Computed values

CaFe$_2$(P$_2$O$_7$)$_2$ (01-1) surface (space group P-1), top layer O, then O and O, from the bulk band edges | DFT-HSE06 | CBM depth below vacuum: 4.8 eV
TiMnIrGe (110) surface (space group F-43m), top layer TiMnIrGe, then TiMnIrGe, from the bulk band edges | DFT-r2SCAN | CBM depth below vacuum: 3.8 eV
CdHg$_4$SSe$_4$ (100) surface (space group I-4m2), 8.6 Å thick layer | DFT-PBEsol | CBM depth below vacuum: 4.7 eV
(001)-oriented triclinic yttrium iridium iodide Y6IrI10 surface (space group P-1, #2), I-terminated, with I and I beneath, from the bulk band edges | r2SCAN+rVV10 | CBM depth below vacuum: 3.9 eV
alpha-germanium(II) sulfide (100) surface, top layer Ge, then S, from the bulk band edges | DFT-HSE06 | CBM depth below vacuum: 3.4 eV [experimental value: GeS (Pnma): surface electron affinity = 4.11 eV (photoemission ionisation energy minus band gap)]
Ba$_2$CaIn$_2$P$_4$ (100) surface (space group C2/m), top layer P, then In, from the bulk band edges | r2SCAN+rVV10 | CBM depth below vacuum: 4.1 eV
greenockite (cadmium(II) sulfide), (21-30)-oriented surface, top layer CdS, then CdS, from the bulk band edges | DFT-HSE06 | CBM depth below vacuum: 4.5 eV [experimental value: CdS (P63mc): surface electron affinity = 4.5 eV (approximate value)]
CaSn$_2$O$_3$ (010) surface (space group Pnma), top layer Sn, then O, from the bulk band edges | r2SCAN+rVV10 | CBM depth below vacuum: 3.3 eV
orthorhombic aluminium molybdate (100) surface, top layer O, then O and MoO, from the bulk band edges | DFT-r2SCAN | CBM depth below vacuum: 4.6 eV
K$_2$NaSbO$_4$ (100) surface (space group I-4), 12.2 Å thick layer | DFT-r2SCAN | CBM depth below vacuum: 3.2 eV
Ba$_5$SiO$_4$Br$_6$ (barium bromosilicate) (space group C2/c), (12-1)-oriented surface, top layer Si, then BaOBr$_2$, from the bulk band edges | r2SCAN+rVV10 | CBM depth below vacuum: 0.7 eV
Ga3AlN4 (space group Cm), (10-1) surface, ending in GaAlN2 over Ga2N2, from the bulk band edges | DFT-HSE06 | CBM depth below vacuum: 2.7 eV